Computed values

KAlF4 (P21/m) by r²SCAN -> isochoric heat capacity (50 K) 21.6 J/(mol K), isochoric heat capacity (100 K) 55.2 J/(mol K), isochoric heat capacity (200 K) 99.6 J/(mol K), isochoric heat capacity (298 K) 120.6 J/(mol K), isochoric heat capacity (600 K) 141.0 J/(mol K), isochoric heat capacity (1000 K) 146.4 J/(mol K)
Sr12Ag5In (Immm) by r²SCAN -> energy above hull 27 meV/atom, cohesive energy 2.34 eV/atom, states at Fermi level 0.64 per eV per atom, unenhanced Sommerfeld coefficient 27.2 mJ/(mol K²), density 4.13 g/cm³
platinum aluminum oxide (Pt₇Al₃O₆) (P-3m1, trigonal) by r2SCAN, harmonic -> ratio of the lowest phonon gap's upper edge to its lower (1 if there is no gap) by r2SCAN 1, zero-point energy by r2SCAN 65.9 meV per atom, vibrational entropy at 298 K by r2SCAN 358 J/(mol K)
Ir-Co-Ni-Al compound IrCoNi₂Al₄ (Cm, monoclinic) by PBEsol+DMFT -> electronic heat capacity coefficient γ 14.496 mJ/(mol K²)
Sc-Mn-Ga compound Sc₃MnGa₃ (C2/m, monoclinic) by r²SCAN -> energy above hull 24 meV/atom, cohesive energy 3.98 eV/atom, states at Fermi level 0.48 per eV per atom, unenhanced Sommerfeld coefficient 7.91 mJ/(mol K²), density 4.95 g/cm³
ScRh(BO3)2 (R-3) by r2SCAN, quasi-harmonic to first order, at constant pressure, with the electrons' part, if any -> heat capacity at constant pressure at 300 K by r2SCAN 153 J/(mol K)
C₅H₆LiN₃O₃ (P2₁/c, monoclinic) by r2SCAN+rVV10 -> vibrational entropy (50 K) 16 J/(mol K), vibrational entropy (100 K) 54 J/(mol K), vibrational entropy (200 K) 126 J/(mol K), vibrational entropy (298 K) 193 J/(mol K), vibrational entropy (600 K) 365 J/(mol K), vibrational entropy (1000 K) 535 J/(mol K)
Heusler HfPd₂Al by PET-OMAD-S (machine-learned potential) -> mean linear thermal expansion coefficient at 300 K 13.26 10⁻⁶/K, mean Grüneisen parameter at 300 K 2.543, heat capacity at constant pressure at 300 K 98.36 J/(mol K), entropy at 298.15 K 163.12 J/(mol K) [observed: linear thermal expansion coefficient 14 10⁻⁶/K (cubic Heusler, 293 to 723 K, high-temperature powder x-ray diffraction)]